When Be (space group P63/mmc, No. 194) (under uniaxial strain of +1.2% in the [0001] direction) is calculated with DFT-r2SCAN (remark: doubtful), the e-ph resistivity at 300 K (I ∥ ab) is 2.965 micro-ohm cm and the electron-phonon coupling strength λ is 0.162. When unstrained Be (P63/mmc) is measured, the electron–phonon coupling constant is 0.24 (crystalline state). When unstrained Be (hexagonal, P63/mmc) is measured, the resistivity is 3.12 μΩ cm (single crystal, in the basal plane, 273 K).
When InCu2Sn (space group P-6m2, No. 187) (fixed AgCu2Sn cell) is calculated with DFT-PBEsol, the e-ph resistivity at 300 K (I ∥ ab) is 4.908 micro-ohm cm, the phonon-induced electrical resistivity in the c direction at 300 K is 7.182 micro-ohm cm, the electron-phonon coupling strength λ is 0.346 and the mean free path le of conduction electrons at 300 K is 16.39 nm.
When V2AlC MAX phase (space group P63/mmc) is calculated with DFT-PBEsol, the e-ph resistivity at 300 K (I ∥ ab) is 12.56 micro-ohm cm, the phonon-induced electrical resistivity in the c direction at 300 K is 47.51 micro-ohm cm, the electron-phonon coupling strength λ is 0.263 and the mean free path le of conduction electrons at 300 K is 7.987 nm. Experiment gives it a resistivity of 25 μΩ cm (211 MAX phase, 300 K).
When B2 YZn (space group Pm-3m, No. 221) (+2% (001) biaxial strain) is calculated with DFT-PBEsol, the e-ph resistivity at 300 K (I ∥ ab) is 59.04 micro-ohm cm, the phonon-induced electrical resistivity in the c direction at 300 K is 81.78 micro-ohm cm, the electron-phonon coupling strength λ is 0.836 and the mean free path le of conduction electrons at 300 K is 2.027 nm. Experimentally, unstrained YZn (β' (ordered beta-brass type), Pm-3m) has a resistivity of 30 μΩ cm (single crystal, 298 K, approximate value).
When TiAl3 (space group I4/mmm, No. 139) (fixed VAl3 cell) is calculated with DFT-PBEsol, the e-ph resistivity at 300 K (I ∥ ab) is 8.335 micro-ohm cm, the phonon-induced electrical resistivity in the c direction at 300 K is 8.543 micro-ohm cm, the electron-phonon coupling strength λ is 0.148 and the mean free path le of conduction electrons at 300 K is 17.44 nm. In the lab, TiAl3 (I4/mmm) shows a resistivity of 20 μΩ cm (film, approximate value).
We ran DFT-r2SCAN on γ-TiAl (space group P4/mmm) and found that its e-ph resistivity at 300 K (I ∥ ab) is 14.52 micro-ohm cm, its phonon-induced electrical resistivity in the c direction at 300 K is 26.47 micro-ohm cm, its electron-phonon coupling strength λ is 0.386 and its mean free path le of conduction electrons at 300 K is 6.096 nm. As measured, TiAl (phase not stated) has a resistivity of 48.5 μΩ cm (fused sample).
When bcc Ba (under uniaxial strain of -2.4% in the [111] direction) is calculated with DFT-PBEsol, the e-ph resistivity at 300 K (I ∥ ab) is 30.12 micro-ohm cm, the phonon-induced electrical resistivity in the c direction at 300 K is 31.26 micro-ohm cm, the electron-phonon coupling strength λ is 0.285 and the mean free path le of conduction electrons at 300 K is 8.913 nm. Experimentally, unstrained Ba (Im-3m) has a resistivity of 36 μΩ cm (293 K, electrical conductivity). Experimentally, unstrained Ba (bcc, Im-3m) has a resistivity of 35.9 μΩ cm (293 K).
When rock-salt LaS (space group Fm-3m) (+3% biaxial strain in the (001) plane) is calculated with DFT-PBEsol, the e-ph resistivity at 300 K (I ∥ ab) is 18.82 micro-ohm cm, the phonon-induced electrical resistivity in the c direction at 300 K is 14.66 micro-ohm cm, the electron-phonon coupling strength λ is 0.394 and the mean free path le of conduction electrons at 300 K is 7.029 nm. Experimentally, unstrained LaS (Fm-3m) has a resistivity of 25 μΩ cm (295 K). Experimentally, unstrained LaS (NaCl type, Fm-3m) has a resistivity of 30 μΩ cm.